Calculated properties

According to HSE06, Cd₃BeS₄ (Pmn2₁, orthorhombic) has a theoretical direct band gap of 2.75 eV.
According to HSE06, ZrTiPt₂Sn₂ (Pm, monoclinic) has a theoretical direct band gap of 1.29 eV, a theoretical E_g^SOC of 1.21 eV and a theoretical lowest direct bandgap including spin-orbit interaction of 1.22 eV.
According to HSE06, Cs₂Li₃GaSe₄ (Ibam, orthorhombic) has a theoretical direct band gap of 3.75 eV and a theoretical E_g^SOC of 3.66 eV.
According to HSE06, FeIrSb₄C₆O₆F₂₆ (P1, triclinic) has a theoretical direct band gap of 3.15 eV.
At the HSE06 level, Li₃Nb₃MoRu₄Ge₄ (Cm, monoclinic) shows a theoretical direct band gap of 0.73 eV, a D_calc of 8.39 g/cm³ and an energy relative to competing phases of -8 meV atom⁻¹.
At the HSE06 level, OsCd₂H₆ (Fm3̄m, cubic) shows a theoretical direct band gap of 4.08 eV, a theoretical E_g^SOC of 3.43 eV and a theoretical lowest direct bandgap including spin-orbit interaction of 3.95 eV.
At the HSE06 level, CaCo₃(P₂O₇)₂ (P2₁/c, monoclinic) shows a theoretical direct band gap of 4.72 eV.
At the HSE06 level, CsAgB2Br8 (P-3) shows a theoretical direct band gap of 4.82 eV and a theoretical E_g^SOC of 4.63 eV.
At the HSE06 level, Ag₃Sc₃HfSe₈ (R3̄m, rhombohedral) shows a theoretical direct band gap of 1.83 eV, a theoretical E_g^SOC of 1.57 eV and a theoretical lowest direct bandgap including spin-orbit interaction of 1.68 eV.
According to HSE06, HgI₂Cl (P1, triclinic) has a theoretical direct band gap of 2.72 eV and a theoretical E_g^SOC of 2.39 eV.
At the HSE06 level, SrNdAuTe₃ (Cmcm, orthorhombic) (remark: 4f levels left out) shows a theoretical direct band gap of 1.36 eV, a theoretical E_g^SOC of 0.97 eV and a theoretical lowest direct bandgap including spin-orbit interaction of 1.16 eV.
According to HSE06, Rb₃Os₂Br₉ (P6₃/mmc, hexagonal) has a theoretical direct band gap of 1.76 eV, a theoretical E_g^SOC of 1.45 eV and a theoretical lowest direct bandgap including spin-orbit interaction of 1.57 eV.
According to HSE06, K₃NaNp₂O₉ (P3̄m1, trigonal) has a theoretical direct band gap of 2.83 eV, a theoretical E_g^SOC of 2.21 eV and a theoretical lowest direct bandgap including spin-orbit interaction of 2.21 eV.
At the HSE06 level, Cs2AgPuCl6 (Fm-3m) shows a theoretical direct band gap of 3.14 eV.
At the r2SCAN level, LaAl2CmO6 (Imm2) shows a theoretical direct band gap of 3.70 eV.
In experiments on BaGa2SiSe6 (alloy, R3), the band gap is 2.88 eV. At the HSE06 level, BaGa₂SiSe₆ (P1, triclinic) shows a theoretical direct band gap of 3.21 eV and a theoretical E_g^SOC of 2.96 eV.
According to r2SCAN, Hg2P2O7·2H2O (P-1) has a theoretical direct band gap of 2.67 eV and a theoretical E_g^SOC of 2.55 eV.
In experiments on AgSbO3 (Fd-3m), the optical gap is 2.3 eV (at room temperature, by spectroscopic ellipsometry, on a polished pressed pellet). According to HSE06, ilmenite silver antimonate has a theoretical direct band gap of 1.85 eV.
As measured, In0.75Ga0.25As (alloy, F-43m) has a band gap of 0.57 eV (12 K, band-to-band photoluminescence peak). At the HSE06 level, luzonite-type In3GaAs4 (P-43m) shows a theoretical direct band gap of 0.58 eV.
At the r²SCAN+rVV10 level, C₆H₈Cl₃NO (P2₁/c, monoclinic) shows a theoretical direct band gap of 3.90 eV.
At the HSE06 level, CsNiPu₂S₄ (Cmcm, orthorhombic) shows a theoretical direct band gap of 0.61 eV.
At the HSE06 level, Ag₂₆W₇O₃₄ (C2, monoclinic) shows a theoretical direct band gap of 2.32 eV, a theoretical E_g^SOC of 2.29 eV, a D_calc of 6.02 g/cm³ and an energy relative to competing phases of 21 meV atom⁻¹.
According to HSE06, ZrVReO₈ (P2₁, monoclinic) has a theoretical direct band gap of 3.12 eV.
At the HSE06 level, ZnHfO₃ (R3̄c, rhombohedral) shows a theoretical direct band gap of 5.27 eV, a theoretical E_g^SOC of 5.24 eV and a theoretical lowest direct bandgap including spin-orbit interaction of 5.24 eV.
At the HSE06 level, Cs₂NaTbBr₆ (Fm3̄m, cubic) (remark: 4f levels left out) shows a theoretical direct band gap of 5.49 eV.
According to HISS, Pb2(VO)3(SeO3)5 (Pnma) (on the r2SCAN+U structure) has a theoretical direct band gap of 4.97 eV.
At the HSEsol level, Cu₂Ga₂Te₃Se (C2, monoclinic) shows a theoretical direct band gap of 1.34 eV, a theoretical E_g^SOC of 1.15 eV, a D_calc of 5.98 g/cm³ and an energy relative to competing phases of 12 meV atom⁻¹.
According to r²SCAN+rVV10, CaYInBr₆ (P3̄1c, trigonal) has a theoretical direct band gap of 3.36 eV.
At the r²SCANh level, Pb4La4Ti7O24 (P1) shows a theoretical direct band gap of 3.41 eV, a theoretical E_g^SOC of 3.30 eV, a D_calc of 7.29 g/cm³ and an energy relative to competing phases of 34 meV atom⁻¹.
According to HSE06, Rb₃Y₃PaSe₈ (R3̄m, rhombohedral) has a theoretical direct band gap of 2.06 eV.
According to HSE06, MgHgPtO4 (Imma) has a theoretical direct band gap of 2.48 eV, a theoretical E_g^SOC of 2.45 eV and a theoretical lowest direct bandgap including spin-orbit interaction of 2.47 eV.
According to HSE06, calcium-ferrite-type CaGa₂O₄ has a theoretical direct band gap of 5.26 eV.